AmB6 (Pm-3m, Z = 1, single crystal, X-ray diffraction) | measured | volume of the conventional unit cell 70.14 Å³
H16C4SN10O6 (P-1, Z = 2, 120 K, diffraction) | measured | volume of the conventional unit cell 663.3 Å³
Rb2O (fluorite or antifluorite type, Fm-3m, Z = 4) | measured | volume of the conventional unit cell 308.1 Å³
TeF6 (cubic, Im-3m, 14 atoms per cell, 233 K) | measured | volume of the conventional unit cell 253.6 Å³
Sm2Ti2S2O5 (I4/mmm, 22 atoms per cell, diffraction) | measured | volume of the conventional unit cell 334.9 Å³
K3Bi2As3O12 (C2/c, 80 atoms per cell, 293 K, diffraction) | measured | volume of the conventional unit cell 1230 Å³
CaB2Rh2 (Fddd, Z = 8, diffraction) | measured | volume of the conventional unit cell 571.5 Å³
SiO2 (P3221, 9 atoms per cell, diffraction) | measured | volume of the conventional unit cell 113 Å³
K3Sb (P63/mmc, Z = 2, diffraction) | measured | volume of the conventional unit cell 336.2 Å³
Sr2CoGe2O7 (P-421m, Z = 2, diffraction) | measured | volume of the conventional unit cell 355.4 Å³
CaCO3 (Pnma, 20 atoms per cell, diffraction) | measured | volume of the conventional unit cell 250.5 Å³
KBaFeO3 (Cmce, 48 atoms per cell, diffraction) | measured | volume of the conventional unit cell 854.8 Å³
AuIn2 (CaF2 type, Fm-3m, Z = 4) | measured | volume of the conventional unit cell 275.9 Å³
PbS (Fm-3m, Z = 4, powder diffraction file) | measured | volume of the conventional unit cell 209 Å³
ZnTe (F-43m, 8 atoms per cell, diffraction) | measured | volume of the conventional unit cell 225.8 Å³
Ni (α, hcp, P63/mmc, 2 atoms per cell) | measured | volume of the conventional unit cell 22.14 Å³